Computed values

We ran r²SCAN+rVV10 on an isolated sheet of PbSnTe2 (Amm2) (1 layer) (remark: doubtful) and found that its CBM depth below vacuum is 3.06 eV.
We ran r²SCAN on Ba2CaWO6 (C2/m) (+1% uniaxial strain along [001]) (remark: without LO-TO splitting) and found that its maximum zone-center phonon frequency (no LO-TO splitting) is 825 1/cm. When unstrained Ba2CaWO6 (I4/m) is measured, the highest zone-centre phonon is 834 cm⁻¹ (powder, Raman).
We ran r²SCAN on CaCu2SiS4 (I-42m) and found that its lowest optical phonon frequency at Γ (imaginary shown as negative) is 67.25 1/cm, its mean electronic dielectric constant ε_∞ is 6.140, its n_∞ (orientational average) is 2.478 and its Δn (n_e − n_o) is -0.093.
We ran HSE06 + spin-orbit coupling on Sr2Cu2S3 (C2/m) and found that its Seebeck coefficient S of the undoped material at 900 K along the axis of second-highest conductivity is -1052 μV K⁻¹.
We ran r²SCAN on Sr2RhAgC (P4/mmm) and found that its visible light transmittance of a 10 nm film is 37 %, its energy width ΔE of the hyperbolic window is 0.00 eV and its mean imaginary part of the interband dielectric function from 800 to 2500 nm is 10.
We ran r²SCAN+rVV10 with HSE06 band edges on the 2D heterostructure HfNI/GaS (remark: this method failed a lab check: barrier for holes) and found that its ΔE_v (GaS relative to HfNI) is -1.619 eV.
We ran r²SCAN on LiTa2H6 (C2/m) and found that its 450 nm reflectance is 40 %, its 550 nm reflectance is 48 %, its 633 nm reflectance is 45 % and its 650 nm reflectance is 45 %.
We ran DD-RSH-CAM on a S atom occupying an O lattice site in Ti2O(PO4)2 (P-1) (site 2i at 0.13 0.78 0.98) and found that its charge-state transition level (2+/+) referenced to the VBM is 2.69 eV, its charge-state transition level (2+/+) under the CBM is 4.80 eV, its charge-state transition level (+/0) referenced to the VBM is 3.35 eV and its charge-state transition level (+/0) under the CBM is 4.14 eV.
When electron carriers in layered perovskite strontium pyroniobate (Cmc2_1) is calculated with HSE06 + spin-orbit coupling, the peak τ-scaled power factor σS²/τ at room temperature under the constraint abs(S) ≥ 100 μV K⁻¹ is 4.8 ×10¹⁰ W/(m K² s).
When InAlS3 (R3c) is calculated with PET-OMat-S (machine-learned potential), the lowest optical phonon frequency at Γ (imaginary shown as negative) is 82.84 1/cm, the directionally averaged lattice thermal conductivity κ_L at room temperature is 2.935 W/(m K), the basal-plane (⊥ c) lattice thermal conductivity at room temperature is 2.615 W/(m K), the κ_L,c(300 K) is 3.575 W/(m K) and the average κ_L at room temperature (isotopically pure) is 2.939 W/(m K).
We ran r²SCAN+rVV10 on C9H9FN2O (P-1) and found that its energy above the convex hull is 281 meV/atom, its cohesive energy E_c is 4.91 eV per atom and its theoretical density is 1.51 g/cm³.
When MgNbN2 (P6_3/mmc) is calculated with r²SCAN, the theoretical density is 5.82 g/cm³, the energy relative to competing phases is 60 meV/atom, the cohesive energy E_c is 5.68 eV per atom and the density of states at the Fermi level is 0.33 per eV per atom.